Task: estimate the PBE result for MoNiAs2 (P2_1/m).
Answer: net spin moment 0.00 μ_B/atom

Task: estimate the r2SCAN result for L12 Ti3Hg.
Answer: cell volume per atom 18.0 Å^3/atom
In the lab, it shows a volume of 18.07 Å³/atom (diffraction).

Q: What does r2SCAN give for TaSeS (R3m)?
A: The density is 7.38 g/cm3, the decomposition energy (negative if stable) is 1 meV/atom, the cohesive energy of the solid is 5.55 eV per atom and the density of states at the Fermi energy is 0.52 per eV per atom.

Task: estimate the PBEsol result for gallium mononitride (-2.25% (0001) biaxial strain).
Answer: θD from elastic constants 616.8 K
When unstrained GaN (wurtzite, P63mc) is measured, the Debye temperature is 600 K.

Q: What does PBEsol give for CsZr2V3O12 (R-3c)?
A: The formation enthalpy is -2.79 eV per atom.

Task: estimate the r2SCAN result for CsBi2F7 (Cmmm).
Answer: formation enthalpy -2.70 eV per atom

Task: estimate the r2SCAN result for LiPbF3 (Pm-3m).
Answer: cell volume per atom 11.6 Å^3/atom

Q: What does r2SCAN give for cubic perovskite barium zirconium oxide?
A: The phonon frequency with the largest IR intensity is 198 cm-1, the IR intensity of the strongest mode is 3335 km/mol per formula unit, the total IR intensity per unit volume is 92.29 km/mol per Å³, the fraction of the total IR intensity in the strongest line is 49 % and the maximum zone-center phonon frequency without the nonanalytic correction is 495 cm-1.
Experimentally, it has a highest zone-centre phonon of 516 cm⁻¹ (cubic perovskite, single crystal, infrared reflectivity with Kramers-Kronig analysis).